Li₃O₄Pa in Pm-3n
functional: r2SCAN
bulk modulus: 174 GPa

Mn₄RhV₅ in P4/mmm
functional: r2SCAN
bulk modulus: 109 GPa

ordered In₀.₂Ga₀.₂Al₀.₆N in R3m
functional: PET-MAD-S 1.6 (machine-learned potential)
bulk modulus: 182 GPa

Ba2Eu3Cu2Mn2O12 in I4/mmm
functional: r²SCAN+U
bulk modulus: 137 GPa

Cr₃Pd₁₂Zn in P4/mmm
functional: r2SCAN
bulk modulus: 170 GPa

AuMo₄Nb₅ in P4/mmm
functional: r2SCAN
bulk modulus: 212 GPa

N₄Sc₄Y in I4/m
functional: PBEsol
bulk modulus: 162 GPa

ScTe4 in P4/mcc
functional: PET-MAD-S 1.6 (machine-learned potential)
bulk modulus: 28 GPa

As₂Be₂Sr in P-3m1
functional: PBEsol
bulk modulus: 71 GPa

skutterudite cobalt triarsenide in Im-3
functional: r2SCAN
bulk modulus: 124 GPa
experiment: bulk modulus = 101 GPa (skutterudite)

MgGa4 in Imma
functional: r2SCAN
bulk modulus: 58 GPa

B₄Mo₃Nb₃ in Amm2
functional: r2SCAN
bulk modulus: 283 GPa

CaGa₂Zn in Cmcm
functional: r2SCAN
bulk modulus: 59 GPa

chalcopyrite cadmium tin arsenide
functional: MS2
bulk modulus: 52 GPa

hexagonal La2O3 in P-3m1
functional: rev-vdW-DF2
bulk modulus: 119 GPa
experiment: bulk modulus = 113 GPa (A-type hexagonal)

Cu₂In₂La in C2/m
functional: r2SCAN
bulk modulus: 74 GPa

Hf₄Li₆Na₆S₁₈Ti₃ in P-1
functional: r2SCAN
bulk modulus: 48 GPa

NaCl-type ytterbium monoselenide
functional: r²SCAN+rVV10
bulk modulus: 60 GPa
experiment: bulk modulus = 61 GPa (powder, high-pressure X-ray diffraction)

rock-salt strontium telluride
functional: r2SCAN
bulk modulus: 35 GPa
experiment: bulk modulus = 40 GPa

HfVRh6 in P4/mmm
functional: r2SCAN
bulk modulus: 258 GPa

MnHf8Te6 in Pmmn
functional: r2SCAN
bulk modulus: 64 GPa

AsS₃Sc₄ in I4/mmm
functional: r2SCAN
bulk modulus: 101 GPa

CsI₆LuRb₂ in R3
functional: SOGGA
bulk modulus: 9 GPa

CoSbTe in Pca21
functional: r2SCAN
bulk modulus: 100 GPa

C₁₀H₁₄LiN₅O₃ in P-1
functional: r²SCAN+rVV10
bulk modulus: 7 GPa

ScNiPd in C2/m
functional: r2SCAN
bulk modulus: 142 GPa

Mg₂Rh₃Zr₃ in P6₃/mcm
functional: r2SCAN
bulk modulus: 127 GPa

stage-1 rubidium graphite
functional: r2SCAN
bulk modulus: 105 GPa

CoCu in P-3m1
functional: r2SCAN
bulk modulus: 187 GPa

Ba₄O₁₀Zr₃ in I4/mmm
functional: r2SCAN
bulk modulus: 138 GPa

Ga₂LaZn₂ in I4/mmm
functional: r2SCAN
bulk modulus: 78 GPa

scheelite-type erbium orthovanadate
functional: r2SCAN
bulk modulus: 166 GPa
experiment: bulk modulus = 158 GPa (high-pressure powder XRD in methanol-ethanol)